tetragonal barium gold indium germanide (BaAu$_2$InGe) [P4/nmm] was studied in r2SCAN meta-GGA, where its hull distance equals 1 meV per atom, its cohesive energy per atom equals 3.64 eV per atom, its density of states at the Fermi energy equals 0.44 per eV per atom, its unenhanced Sommerfeld coefficient γ equals 5.20 mJ/(mol K²), its crystal density equals 9.84 g/cc and its energy of formation including the spin-orbit interaction equals -0.616 eV per atom.

Pa3Te [Pm-3m] (at: R) was studied in PBEsol, harmonic, at constant volume, where its harmonic C$_v$(298 K) from PBEsol equals 97.2 J/(mol K).

rhombohedral magnesium cadmium oxide (MgCdO$_2$) [R-3m] was studied in r2SCAN meta-GGA, where its vibrational entropy at 50 K equals 4.4 J/(mol K), its vibrational entropy at 100 K equals 18.8 J/(mol K), its vibrational entropy at 200 K equals 54.0 J/(mol K), its vibrational entropy at 298 K equals 84.4 J/(mol K), its vibrational entropy at 600 K equals 147.2 J/(mol K) and its vibrational entropy at 1000 K equals 196.4 J/(mol K).

Within PBEsol+DMFT, cubic V$_3$Al intermetallic [Pm-3n] is found to have an electronic heat capacity coefficient of 32.164 mJ/(mol K²).

Within r2SCAN meta-GGA, monoclinic scandium hafnium tantalum carbide (Sc$_2$HfTaC$_4$) [P2/m] is found to have a hull distance of 50 meV per atom, a cohesive energy per atom of 7.39 eV per atom, a density of states at the Fermi energy of 0.31 per eV per atom, an unenhanced Sommerfeld coefficient γ of 5.76 mJ/(mol K²), a crystal density of 8.51 g/cc and an energy of formation including the spin-orbit interaction of -0.785 eV per atom.

Within PBEsol+DMFT, Ni6ZnSn [P-6m2] is found to have an electronic heat capacity coefficient of 51.960 mJ/(mol K²).

cubic Fe$_5$Co$_3$ intermetallic [Im-3m] was studied in r2SCAN meta-GGA, where its heat capacity C$_v$ at 50 K equals 17.6 J/(mol K), its heat capacity C$_v$ at 100 K equals 84.8 J/(mol K), its heat capacity C$_v$ at 200 K equals 156.8 J/(mol K), its heat capacity C$_v$ at 298 K equals 178.4 J/(mol K), its heat capacity C$_v$ at 600 K equals 194.4 J/(mol K) and its heat capacity C$_v$ at 1000 K equals 197.6 J/(mol K).

Within r2SCAN meta-GGA, tetragonal Sc$_5$TiZn$_4$ intermetallic [P4/mmm] is found to have a hull distance of 32 meV per atom, a cohesive energy per atom of 3.37 eV per atom, a density of states at the Fermi energy of 0.69 per eV per atom, an unenhanced Sommerfeld coefficient γ of 16.3 mJ/(mol K²) and a crystal density of 4.65 g/cc.

hexagonal hafnium titanium boride (HfTi$_2$B$_6$) [P6/mmm] (element: Hf) was studied in r2SCAN+rVV10, harmonic, at constant volume, where its isochoric heat capacity at 298 K from r2SCAN harmonic lattice dynamics equals 134.1 J/(mol K).

orthorhombic scandium nickel boride (ScNiB$_2$) [Pnma] was studied in r2SCAN, harmonic, at constant volume, where its isochoric heat capacity at 298 K from r2SCAN harmonic lattice dynamics equals 72.4 J/(mol K).

hexagonal thallium tin chloride (Tl$_5$Sn$_3$Cl$_{12}$) [P-62m] was studied in r2SCAN+rVV10, where its hull distance equals 76 meV per atom, its cohesive energy per atom equals 3.07 eV per atom, its density of states at the Fermi energy equals 0.38 per eV per atom, its unenhanced Sommerfeld coefficient γ equals 17.8 mJ/(mol K²), its crystal density equals 4.95 g/cc and its energy of formation including the spin-orbit interaction equals -1.123 eV per atom.

Within PBEsol+DMFT, hexagonal titanium rhenium silicide (TiReSi) [P-62m] is found to have an electronic heat capacity coefficient of 1.677 mJ/(mol K²).

Within r2SCAN meta-GGA, Ta4Cr9 [R-3m] is found to have a hull distance of 152 meV per atom, a cohesive energy per atom of 4.71 eV per atom, a density of states at the Fermi energy of 0.65 per eV per atom, an unenhanced Sommerfeld coefficient γ of 20.0 mJ/(mol K²), a crystal density of 11.13 g/cc and an energy of formation including the spin-orbit interaction of 0.145 eV per atom.

monoclinic gadolinium platinum silicide (Gd$_4$PtSi$_3$) [Pm] was studied in r2SCAN meta-GGA, where its hull distance equals 37 meV per atom, its cohesive energy per atom equals 5.39 eV per atom, its density of states at the Fermi energy equals 0.54 per eV per atom, its unenhanced Sommerfeld coefficient γ equals 10.16 mJ/(mol K²), its crystal density equals 8.27 g/cc and its energy of formation including the spin-orbit interaction equals -0.920 eV per atom.

Within PET-OMAD-S (machine-learned potential), monoclinic aluminum niobium oxide (AlNbO$_4$) [P2/c] is found to have a lowest optical phonon frequency at Γ (imaginary shown as negative) of 149.0 cm-1, an α$_V$/3 (300 K) of 5.447 10⁻⁶/K, a heat-capacity-weighted average of the mode Grüneisen parameters at 300 K of 1.089, a C$_p$(300 K) of 107.40 J/(mol K) and a S at 298.15 K of 88.14 J/(mol K). Experiment gives AlNbO4 (C2/m) a heat capacity of 98.88 J/(mol K) (polycrystal, 273 K, DSC).

Within r2SCAN meta-GGA, hexagonal SmMgPt intermetallic [P-62m] (remark: 4f levels left out) is found to have a hull distance of 0.0 meV per atom, a density of states at the Fermi energy of 0.81 per eV per atom, an unenhanced Sommerfeld coefficient γ of 5.76 mJ/(mol K²), a crystal density of 9.32 g/cc and an energy of formation including the spin-orbit interaction of -0.978 eV per atom.